Simulation summary

Ca3Ag2 in P4/mbm, No. 127 by r²SCAN -> plasma frequency 3.88 eV, rms Fermi velocity ⟨v_F²⟩^(1/2) 4.73 ×10⁵ m/s, resistivity–mean free path product (ρλ) 16.8 ×10⁻¹⁶ Ω m², plasma frequency along the direction where it is lowest 3.80 eV, max. plasma freq. 4.03 eV, resistivity scaling figure of merit ρλ for the best axis 15.5 ×10⁻¹⁶ Ω m²
LaYMg3 in Imma, No. 74 by r²SCAN -> plasma frequency 1.80 eV, rms Fermi velocity ⟨v_F²⟩^(1/2) 2.22 ×10⁵ m/s, resistivity–mean free path product (ρλ) 37.9 ×10⁻¹⁶ Ω m², plasma frequency along the direction where it is lowest 1.68 eV, max. plasma freq. 1.88 eV, resistivity scaling figure of merit ρλ for the best axis 35.9 ×10⁻¹⁶ Ω m²
CuAg5Au2 in Pbam, No. 55 by r²SCAN -> plasma frequency 7.86 eV, rms Fermi velocity ⟨v_F²⟩^(1/2) 12.2 ×10⁵ m/s, resistivity–mean free path product (ρλ) 10.0 ×10⁻¹⁶ Ω m², plasma frequency along the direction where it is lowest 7.83 eV, max. plasma freq. 7.94 eV, resistivity scaling figure of merit ρλ for the best axis 9.32 ×10⁻¹⁶ Ω m²
Ta5Si3N in P63/mcm, No. 193 by r²SCAN -> plasma frequency 3.76 eV, rms Fermi velocity ⟨v_F²⟩^(1/2) 4.84 ×10⁵ m/s, resistivity–mean free path product (ρλ) 18.2 ×10⁻¹⁶ Ω m², plasma frequency along the direction where it is lowest 3.27 eV, max. plasma freq. 4.59 eV, resistivity scaling figure of merit ρλ for the best axis 12.0 ×10⁻¹⁶ Ω m²
La2Sc3Si4 in Pnma, No. 62 by r²SCAN -> plasma frequency 1.45 eV, rms Fermi velocity ⟨v_F²⟩^(1/2) 1.56 ×10⁵ m/s, resistivity–mean free path product (ρλ) 39.7 ×10⁻¹⁶ Ω m², plasma frequency along the direction where it is lowest 1.24 eV, max. plasma freq. 1.62 eV, resistivity scaling figure of merit ρλ for the best axis 34.0 ×10⁻¹⁶ Ω m²
CuAl in I41/amd by r²SCAN -> plasma frequency 7.94 eV, rms Fermi velocity ⟨v_F²⟩^(1/2) 9.71 ×10⁵ m/s, resistivity–mean free path product (ρλ) 8.13 ×10⁻¹⁶ Ω m², plasma frequency along the direction where it is lowest 7.44 eV, max. plasma freq. 8.17 eV, resistivity scaling figure of merit ρλ for the best axis 7.70 ×10⁻¹⁶ Ω m²
Ru2NbAl in P4/mmm by r²SCAN -> plasma frequency 2.82 eV, rms Fermi velocity ⟨v_F²⟩^(1/2) 5.71 ×10⁵ m/s, resistivity–mean free path product (ρλ) 37.5 ×10⁻¹⁶ Ω m², plasma frequency along the direction where it is lowest 2.34 eV, max. plasma freq. 3.59 eV, resistivity scaling figure of merit ρλ for the best axis 25.1 ×10⁻¹⁶ Ω m²
La3Ni4 in Immm, No. 71 by r²SCAN -> plasma frequency 3.28 eV, rms Fermi velocity ⟨v_F²⟩^(1/2) 3.27 ×10⁵ m/s, resistivity–mean free path product (ρλ) 16.1 ×10⁻¹⁶ Ω m², plasma frequency along the direction where it is lowest 2.39 eV, max. plasma freq. 3.67 eV, resistivity scaling figure of merit ρλ for the best axis 12.7 ×10⁻¹⁶ Ω m²
Ti4InBi in Cmmm by r²SCAN -> plasma frequency 2.49 eV, rms Fermi velocity ⟨v_F²⟩^(1/2) 2.38 ×10⁵ m/s, resistivity–mean free path product (ρλ) 20.8 ×10⁻¹⁶ Ω m², plasma frequency along the direction where it is lowest 2.37 eV, max. plasma freq. 2.61 eV, resistivity scaling figure of merit ρλ for the best axis 19.2 ×10⁻¹⁶ Ω m²
Sc2Co5Zn5 in Pmmm, No. 47 by r²SCAN -> plasma frequency 4.04 eV, rms Fermi velocity ⟨v_F²⟩^(1/2) 4.33 ×10⁵ m/s, resistivity–mean free path product (ρλ) 15.2 ×10⁻¹⁶ Ω m², plasma frequency along the direction where it is lowest 3.02 eV, max. plasma freq. 5.20 eV, resistivity scaling figure of merit ρλ for the best axis 10.4 ×10⁻¹⁶ Ω m²
Tl3BiPo in P21/m, No. 11 by r2SCAN+rVV10 -> plasma frequency 0.93 eV, rms Fermi velocity ⟨v_F²⟩^(1/2) 3.73 ×10⁵ m/s, resistivity–mean free path product (ρλ) 227 ×10⁻¹⁶ Ω m², plasma frequency along the direction where it is lowest 0.81 eV, max. plasma freq. 1.03 eV, resistivity scaling figure of merit ρλ for the best axis 184 ×10⁻¹⁶ Ω m²
TaS2 in R-3m, No. 166 by r2SCAN+rVV10 -> plasma frequency 4.74 eV, rms Fermi velocity ⟨v_F²⟩^(1/2) 6.18 ×10⁵ m/s, resistivity–mean free path product (ρλ) 14.0 ×10⁻¹⁶ Ω m², plasma frequency along the direction where it is lowest 1.44 eV, max. plasma freq. 5.72 eV, resistivity scaling figure of merit ρλ for the best axis 9.66 ×10⁻¹⁶ Ω m²; vs experimental value: TaS2 (P63/mmc): plasma energy 2.98 eV (roughly, in the basal plane, from the integrated optical conductivity, on a single crystal)
Ca5Mg2Ga2 in Cmce, No. 64 by r²SCAN -> plasma frequency 2.83 eV, rms Fermi velocity ⟨v_F²⟩^(1/2) 3.54 ×10⁵ m/s, resistivity–mean free path product (ρλ) 23.8 ×10⁻¹⁶ Ω m², plasma frequency along the direction where it is lowest 2.60 eV, max. plasma freq. 2.96 eV, resistivity scaling figure of merit ρλ for the best axis 21.8 ×10⁻¹⁶ Ω m²
LaB2C in Pbam, No. 55 by r²SCAN -> plasma frequency 2.73 eV, rms Fermi velocity ⟨v_F²⟩^(1/2) 4.18 ×10⁵ m/s, resistivity–mean free path product (ρλ) 29.6 ×10⁻¹⁶ Ω m², plasma frequency along the direction where it is lowest 2.55 eV, max. plasma freq. 2.89 eV, resistivity scaling figure of merit ρλ for the best axis 27.9 ×10⁻¹⁶ Ω m²
Ti2MnNiRh2Al2 in P-4m2, No. 115 by r²SCAN -> plasma frequency 3.23 eV, rms Fermi velocity ⟨v_F²⟩^(1/2) 3.87 ×10⁵ m/s, resistivity–mean free path product (ρλ) 19.2 ×10⁻¹⁶ Ω m², plasma frequency along the direction where it is lowest 3.07 eV, max. plasma freq. 3.53 eV, resistivity scaling figure of merit ρλ for the best axis 16.0 ×10⁻¹⁶ Ω m²
BaLaMg2Sn2 in P-3m1, No. 164 by r²SCAN -> plasma frequency 2.70 eV, rms Fermi velocity ⟨v_F²⟩^(1/2) 4.16 ×10⁵ m/s, resistivity–mean free path product (ρλ) 29.7 ×10⁻¹⁶ Ω m², plasma frequency along the direction where it is lowest 1.25 eV, max. plasma freq. 3.19 eV, resistivity scaling figure of merit ρλ for the best axis 22.1 ×10⁻¹⁶ Ω m²
ScCo3Al2 in P-3m1 by r²SCAN -> plasma frequency 2.83 eV, rms Fermi velocity ⟨v_F²⟩^(1/2) 3.34 ×10⁵ m/s, resistivity–mean free path product (ρλ) 21.9 ×10⁻¹⁶ Ω m², plasma frequency along the direction where it is lowest 2.55 eV, max. plasma freq. 2.96 eV, resistivity scaling figure of merit ρλ for the best axis 20.4 ×10⁻¹⁶ Ω m²
Nb5Pd4Pt in P4/mmm, No. 123 by r²SCAN -> plasma frequency 6.06 eV, rms Fermi velocity ⟨v_F²⟩^(1/2) 5.61 ×10⁵ m/s, resistivity–mean free path product (ρλ) 8.17 ×10⁻¹⁶ Ω m², plasma frequency along the direction where it is lowest 5.19 eV, max. plasma freq. 6.45 eV, resistivity scaling figure of merit ρλ for the best axis 7.30 ×10⁻¹⁶ Ω m²
Zr3Ni4As4 in Pm by r²SCAN -> plasma frequency 1.14 eV, rms Fermi velocity ⟨v_F²⟩^(1/2) 2.14 ×10⁵ m/s, resistivity–mean free path product (ρλ) 88.4 ×10⁻¹⁶ Ω m², plasma frequency along the direction where it is lowest 0.90 eV, max. plasma freq. 1.24 eV, resistivity scaling figure of merit ρλ for the best axis 72.1 ×10⁻¹⁶ Ω m²
Y4Al3Si in Imm2, No. 44 by r²SCAN -> plasma frequency 2.60 eV, rms Fermi velocity ⟨v_F²⟩^(1/2) 3.67 ×10⁵ m/s, resistivity–mean free path product (ρλ) 28.7 ×10⁻¹⁶ Ω m², plasma frequency along the direction where it is lowest 0.64 eV, max. plasma freq. 4.09 eV, resistivity scaling figure of merit ρλ for the best axis 12.3 ×10⁻¹⁶ Ω m²
Ba4PtIn in P21/m, No. 11 by r²SCAN -> plasma frequency 1.94 eV, rms Fermi velocity ⟨v_F²⟩^(1/2) 2.63 ×10⁵ m/s, resistivity–mean free path product (ρλ) 36.5 ×10⁻¹⁶ Ω m², plasma frequency along the direction where it is lowest 1.77 eV, max. plasma freq. 2.13 eV, resistivity scaling figure of merit ρλ for the best axis 29.8 ×10⁻¹⁶ Ω m²
NaCu6Se4 in R-3m, No. 166 by r²SCAN -> plasma frequency 2.04 eV, rms Fermi velocity ⟨v_F²⟩^(1/2) 2.85 ×10⁵ m/s, resistivity–mean free path product (ρλ) 35.8 ×10⁻¹⁶ Ω m², plasma frequency along the direction where it is lowest 0.61 eV, max. plasma freq. 2.46 eV, resistivity scaling figure of merit ρλ for the best axis 24.8 ×10⁻¹⁶ Ω m²
TiTa2V2B6 in Cmmm, No. 65 by r²SCAN -> plasma frequency 3.84 eV, rms Fermi velocity ⟨v_F²⟩^(1/2) 4.81 ×10⁵ m/s, resistivity–mean free path product (ρλ) 17.0 ×10⁻¹⁶ Ω m², plasma frequency along the direction where it is lowest 3.63 eV, max. plasma freq. 4.01 eV, resistivity scaling figure of merit ρλ for the best axis 14.9 ×10⁻¹⁶ Ω m²
YPt2In2 in P-3m1 by r²SCAN -> plasma frequency 4.88 eV, rms Fermi velocity ⟨v_F²⟩^(1/2) 8.60 ×10⁵ m/s, resistivity–mean free path product (ρλ) 18.2 ×10⁻¹⁶ Ω m², plasma frequency along the direction where it is lowest 4.29 eV, max. plasma freq. 5.88 eV, resistivity scaling figure of merit ρλ for the best axis 12.2 ×10⁻¹⁶ Ω m²